Within PET-OMAD-S (machine-learned potential), cubic Al3Cu [Pm-3m, no. 221] (remark: without LO-TO splitting) is found to have a highest phonon wavenumber at q = 0 (without LO–TO splitting) of 328 cm-1. zinc-blende AlAs [F-43m] (-0.75% biaxial strain in the (110) plane) was studied in CHGNet 0.3.0 (machine-learned potential) (remark: without LO-TO splitting), where its highest phonon wavenumber at q = 0 (without LO–TO splitting) equals 183 cm-1. Measurements on unstrained AlAs (zinc blende, F-43m) find a highest zone-centre phonon of 363 cm⁻¹ (Raman). Within PET-OMAD-S (machine-learned potential), rutile magnesium fluoride (at 3 GPa) (remark: without LO-TO splitting) is found to have a highest phonon wavenumber at q = 0 (without LO–TO splitting) of 522 cm-1. Measurements on MgF2 (rutile, P42/mnm) at ambient pressure find a highest zone-centre phonon of 511.2 cm⁻¹ (single crystal, 300 K, Raman spectroscopy). NaTl-type ZnLi [Fd-3m, no. 227] was studied in GGA-PBEsol (remark: without LO-TO splitting), where its highest phonon wavenumber at q = 0 (without LO–TO splitting) equals 412 cm-1. RbNaSiF6 [F-43m] was studied in r2SCAN meta-GGA (remark: without LO-TO splitting), where its highest phonon wavenumber at q = 0 (without LO–TO splitting) equals 730 cm-1. Within r2SCAN meta-GGA, monoclinic ordered Ge0.25Si0.75O2 [C2, no. 5] (remark: without LO-TO splitting) is found to have a highest phonon wavenumber at q = 0 (without LO–TO splitting) of 1182 cm-1. Within PET-MAD-S 1.6 (machine-learned potential), antifluorite Mg2Sn [Fm-3m] (remark: without LO-TO splitting) is found to have a highest phonon wavenumber at q = 0 (without LO–TO splitting) of 221 cm-1. In experiments on it, the highest zone-centre phonon is 221 cm⁻¹ (antifluorite, ceramic, 300 K, Raman spectroscopy). tetragonal B2NP [P-4m2, no. 115] was studied in GFN1-xTB (tight binding) (remark: without LO-TO splitting), where its highest phonon wavenumber at q = 0 (without LO–TO splitting) equals 945 cm-1. Within GGA-PBE, YTaO4 [I41/amd] (remark: without LO-TO splitting) is found to have a highest phonon wavenumber at q = 0 (without LO–TO splitting) of 903 cm-1. In experiments on YTaO4 (C2/c), the highest zone-centre phonon is 825 cm⁻¹ (powder, Raman at room temperature). Within PET-OMAD-S (machine-learned potential), Nb2SiAs [P63/mmc] (remark: without LO-TO splitting) is found to have a highest phonon wavenumber at q = 0 (without LO–TO splitting) of 420 cm-1. Within PET-OMAD-S (machine-learned potential), trigonal ordered Hg0.5Zn0.5S [P3m1, no. 156] (remark: without LO-TO splitting) is found to have a highest phonon wavenumber at q = 0 (without LO–TO splitting) of 324 cm-1. Within GGA-PBEsol, tetragonal ordered Ga0.5Al0.5P [P-4m2, no. 115] (remark: without LO-TO splitting) is found to have a highest phonon wavenumber at q = 0 (without LO–TO splitting) of 434 cm-1.